Simulation summary

formula; space group; system; theory; result; measured
SrCaV2O6; Pmc21; -; r2SCAN+U; "pressure coefficient of the band gap dE_g/dP -16.1 meV/GPa; calculated band-gap deformation potential dE_g/d ln V 2.87 eV; calculated hydrostatic deformation potential of the lowest direct gap (dE/d ln V) 0.31 eV; fractional change in magnetic moment per fractional change in volume 0.71; bulk modulus B 178 GPa"; -
monoclinic Ag4In2La3; C2/m; -; r²SCAN; worst-axis ρ_0λ 23.7 ×10⁻¹⁶ Ω m²; -
rhombohedral strontium iodide (SrI2); R-3m; two-dimensional structure, 1L; HSE06+D3; calculated VBM–CBM gap 5.35 eV; -
rhombohedral Na4Sb2Sr; R-3m; -; r²SCAN; r2SCAN band gap without spin-orbit coupling 1.34 eV; -
monoclinic MnNi2; C2/m; -; r²SCAN; "lattice parameter a 4.321 angstrom; cell length b 7.666 angstrom; c-axis length 2.545 angstrom; crystallographic density D_x 8.363 g/cm3; mean nearest-neighbour (NN) spacing 2.497 angstrom; β (conventional cell) 125.7 degrees"; -
rhombohedral O11P3RuSi; R-3c; -; r²SCAN; E_form -2.21 eV/atom; -
YScNiRu; F-43m; -; r²SCAN; net magnetization 0.07 Bohr magnetons per atom; -
tetragonal Ag2CdO4; I41/a; -; r2SCAN + spin-orbit coupling; "spin-splitting energy ΔE (VB) 0.00 meV; valence-band spin-splitting coefficient α 0.00 eV Å; conduction band spin-splitting energy 0.00 meV; spin-splitting coefficient α_CB 0.00 eV Å"; -
monoclinic Mn2RhSe4; Cm; 300 K; r²SCAN; "median heat-carrier speed in the most thermally conductive direction 1.5 km/s; median lifetime of heat-carrying phonons along the direction of highest thermal conductivity 4.6 ps"; -
monoclinic Ba2In2N4Sn; C2/m; -; r²SCAN; "crystallographic density D_x 5.75 g/cm3; energy above the convex hull of competing phases 77 meV/atom; cohesive energy 3.89 eV/atom; total density of states (TDOS) at E_F 0.23 per eV per atom"; -
rhombohedral F6GeK; R-3m; -; HSE; calculated spin-resolved band gap (one channel) 9.47 eV; -
monoclinic Ge4NbV; C2/m; -; r²SCAN; "real part of the dielectric function at 633 nm 10; imaginary part of the relative permittivity at 633 nm 24"; -
orthorhombic BIr2; Fdd2; -; r²SCAN; density of states at the Fermi level 0.84 per eV per atom; -
LiTlAgCl5; C2/c; -; r2SCAN+rVV10; "Bader partial charge averaged over Li sites 0.90 e; Bader partial charge averaged over Tl sites 1.40 e; Bader partial charge averaged over Ag sites 0.63 e; Bader partial charge averaged over Cl sites -0.59 e"; -
orthorhombic AgIn3La2; Pmm2; -; r²SCAN; "Bader partial charge averaged over La sites 1.36 e; Bader partial charge averaged over Ag sites -0.76 e; Bader partial charge averaged over In sites -0.66 e"; -
monoclinic B2H11LiN2; P21/c; electron carriers; HSE06 + spin-orbit coupling; "thermopower at 600 K for a doping level of 1e+18 cm⁻³ -707 μV K⁻¹; thermopower at 600 K for a doping level of 1e+19 cm⁻³ -509 μV K⁻¹; thermopower at 600 K for a doping level of 1e+20 cm⁻³ -313 μV K⁻¹; thermopower at 600 K for a doping level of 1e+21 cm⁻³ -128 μV K⁻¹"; -
trigonal F6Hg3Se2Si; P-3m1; -; r2SCAN + spin-orbit coupling; "spin-splitting energy ΔE (VB) 0.00 meV; valence-band spin-splitting coefficient α 0.00 eV Å; conduction band spin-splitting energy 0.00 meV; spin-splitting coefficient α_CB 0.00 eV Å"; -
LaHfAu2Ga2; P-6m2; -; r²SCAN; "imaginary part of the dielectric constant due to interband transitions at 3 eV 14; imaginary part of the dielectric constant due to interband transitions at 5 eV 8.8"; -
orthorhombic As3CsMg3Zn; Pmm2; -; r2SCAN+rVV10; effective mass of electrons 0.36 m_e; -
YRh2Zn; Fm-3m; -; r²SCAN; "Y 4d electron count per atom (filled states) 2.2; centroid of the occupied Y 4d PDOS (E_F = 0) -2.65 eV; Rh 4d electron count per atom (filled states) 8.6; centroid of the occupied Rh 4d PDOS (E_F = 0) -1.97 eV; Zn 3d electron count per atom (filled states) 10; centroid of the occupied Zn 3d PDOS (E_F = 0) -6.74 eV"; -
hexagonal Al3PdSc3Si2; P-62m; -; r2SCAN with the coupling to phonons; r2SCAN electronic specific heat coefficient γ, including any spin-orbit correction 12.16 mJ/(mol K²); -
trigonal CScTa; P-3m1; -; r²SCAN; E_form -0.63 eV/atom; -
rhombohedral AlCV2; R-3m; -; GGA-PBEsol; "minimum optical phonon frequency ω_min at the Γ point (imaginary modes negative) 177.2 1/cm; basal-plane resistivity due to electron-phonon scattering at 300 K 31.09 uOhm cm; e-ph resistivity at 300 K (I ∥ c) 33.55 uOhm cm; λ_ep 0.432; electron mean free path at 300 K 4.041 nm"; "AlCV2 (MAX phase): resistivity 25 μΩ cm (300 K, residual resistivity ratio 7.1); AlCV2 (P63/mmc): resistivity 26 μΩ cm (295 K)"
monoclinic C12H10HgSe2; P21/c; -; HSE; "calculated smallest direct band-gap energy E_g,dir 3.21 eV; calculated E_gap with SO coupling 2.97 eV; calculated SOC-corrected minimum direct gap 3.21 eV"; -